First-principles data

| Compound | Space group | Case | Method | Remark | Result | experimental value |
|---|---|---|---|---|---|---|
| Fm-3m Ni(111) on I-42d CuAlS2(101) | - | - | r2SCAN+rVV10 with HSE06 band edges | this method failed a lab check: a barrier's change between two metals on one substrate | n-type Schottky barrier height 1.70 eV; p-type Schottky barrier height 1.44 eV | - |
| AcFeNi2 | R-3m | (10-14) surface | GGA-PBEsol | - | surface energy σ 1.44 J/m2 | - |
| LiInP2O7 | P21 | holes | r2SCAN + spin-orbit coupling | The holes are so heavy that they may hop rather than move in bands, which the calculation assumes | maximum PF/τ at 300 K 6.7 ×10¹⁰ W/(m K² s); maximum PF/τ at 600 K 5.2 ×10¹⁰ W/(m K² s); maximum PF/τ at 900 K 5.1 ×10¹⁰ W/(m K² s) | - |
| baddeleyite-type hafnium oxide | - | - | HSE | - | computed direct gap Eg^dir 5.77 eV | smallest direct gap = 5.61 eV (monoclinic, powder, 300 K, diffuse reflectance) |